DFT results

DFT-r2SCAN run on Co2MnSn (Fm-3m), (100) surface, ending in half a plane of Co over MnSn finished: tensile surface stress averaged over directions = 1.2 N/m
PET-OMat-S+D3(BJ) (machine-learned potential) run on AuCs (Pm3̄m), at 8 GPa finished: volume = 28.7 Å³/atom [lab value: AuCs (Pm-3m) at ambient pressure: volume 38.71 Å³/atom (diffraction)]
HSE06+SOC run on Ga₀.₈₇₅Al₀.₁₂₅N/Al₀.₈₁₂₅In₀.₁₈₇₅N heterojunction, (0001) orientation, at the in-plane lattice constant of GaN finished: electron barrier from the first layer into the second = 0.158 eV, computed first layer's gap = 3.466 eV, computed second layer's gap = 3.668 eV
DFT-r2SCAN run on Al₇Zn₅ (Pmm2) finished: nearest neighbours (Zn–Al) = 2.75 Å, nearest neighbours (Al–Al) = 2.79 Å
DFT-r2SCAN run on Rb3LuSb2O6 (P-3m1) finished: nearest neighbours (Sb–O) = 1.94 Å, nearest neighbours (Lu–O) = 2.23 Å, nearest neighbours (Rb–O) = 3.00 Å
DFT (LDA) run on Sb2Se2Te (R-3m), +1.5% shear strain between [11-20] and [0001] (remark: without LO-TO splitting) finished: highest zone-center phonon = 191 cm-1
r2SCAN with HSE06 band edges run on Ta/CdS(0001̄) interface (remark: this method failed a lab check: a barrier's change between two contacts on one III–V crystal; this method failed a lab check: a barrier's change between two nitrides or other such compounds on Si or Ge) finished: electron barrier = 0.03 eV, hole barrier = 2.13 eV
DFT-r2SCAN run on Pd2Pt9In (P4/mmm) finished: colour CIELAB (L*) = 89, colour CIELAB (a*) = 1, colour CIELAB (b*) = 6, colour CIELAB (C*) = 6
r2SCAN+rVV10 with HSE06 band edges run on Fm-3m NaBr(100) on R-3m KDyS2(10-14) (remark: 4f levels left out) finished: valence offset (film less substrate) = -1.51 eV, conduction offset (film less substrate) = 0.661 eV
DFT-r2SCAN run on Sc3Ag (Imma) finished: magnetic moment = 0.00 μB/atom
r2SCAN+rVV10 run on NaTlBeCl4 (P21/m) finished: electrons per atom (filled shells, Tl 6s) = 1.9, band centre from the valence band top (filled shells, Tl 6s) = -2.65 eV, electrons per atom (filled shells, Tl 6p) = 0.7, electrons per atom (filled shells, Cl 3p) = 5.5, band centre from the valence band top (filled shells, Cl 3p) = -1.71 eV
r2SCAN+rVV10 run on Ag₃Sn(100)/tetragonal HfO₂(101) finished: shortest distance across = 2.41 Å, interface dipole = 0.0702 eV
DFT-PBEsol run on CaAlNO (Pca21) finished: hole mass (harmonic mean over directions) = 1.585 m_e
r2SCAN with HSE06 band edges run on Zn₄O₉As₂ (P2₁/c), Cl(O) center, 4e position (0.49, 0.17, 0.01), grown under conditions most conducive to this defect finished: formation energy with Fermi level at valence band top (charge +1) = -2.02 eV, formation energy with Fermi level at valence band top (charge -1) = 4.98 eV
PET-OMAD-S (machine-learned potential) run on ordered In₁.₅Al₀.₅AsBi (Fmm2) finished: bulk modulus = 45 GPa
MACE-MPA-0 (machine-learned potential) run on ordered Mg₀.₅Cd₀.₅Cu₂P₂ (C2/m) finished: shear modulus (Hill average) = 18.59 GPa, Young's modulus (Hill average) = 51.84 GPa, Poisson's ratio (Hill average) = 0.394, longitudinal speed of sound in a polycrystal = 4.531 km/s, transverse speed of sound in a polycrystal = 1.892 km/s, elastic Debye temperature = 250.5 K
r2SCAN with HSE06 band edges run on moissanite-6H (SiC), Cᵢ center, Δμ at the growth limit of lowest defect ΔHf finished: formation energy with Fermi level at valence band top (charge +4) = 4.19 eV, formation energy with Fermi level at valence band top (charge +3) = 4.42 eV, formation energy with Fermi level at valence band top (charge +1) = 4.77 eV, formation energy with Fermi level at valence band top (charge -1) = 9.15 eV, formation energy with Fermi level at valence band top (charge -2) = 12.15 eV
r2SCAN shifted to the HSE06 gap+SOC run on YTlNa₂Cl₆ (R3̄) finished: refractive index at long wavelengths = 1.72, electronic permittivity = 2.96, refractive index at 589 nm = 1.75, birefringence at long wavelengths = 0.006, birefringence at 589 nm = 0.007, Abbe number = 30
r2SCAN+rVV10 run on Th₂TlLi₃Te₆ (C2/m) finished: field gradient Vzz (Tl) = 5.37 ×10²¹ V/m², field gradient's asymmetry (Tl) = 0.31, field gradient Vzz (Th) = -7.16 ×10²¹ V/m², field gradient's asymmetry (Th) = 0.65, quadrupole coupling size (Th) = 539 MHz, highest NQR line (Th) = 151 MHz
DFT-r2SCAN run on CuPt₂Pd (R3̄m) finished: magnetic moment = 0.17 μB/atom
r2SCAN+SOC run on LiGaO2 (Pna21), holes finished: Seebeck coefficient at 600 K (doping 1e+18 per cm³) = 748 μV/K, Seebeck coefficient at 600 K (doping 1e+19 per cm³) = 550 μV/K, Seebeck coefficient at 600 K (doping 1e+20 per cm³) = 356 μV/K, Seebeck coefficient at 600 K (doping 1e+21 per cm³) = 184 μV/K
DFT-r2SCAN run on VNb₂O₆(100) slab (P4₂/mnm), outermost layer 3 O, subsurface Nb₂V, from the bulk band edges finished: surface ionization energy = 5.22 eV
DFT-r2SCAN run on Ca₃Sr₄Ba₂ (C2/m) finished: field gradient's asymmetry (Ba) = 0.23
DFT-r2SCAN run on Au₂CaSr₄O₈ (I4/mmm) (remark: without LO-TO splitting) finished: highest zone-center phonon = 586 cm-1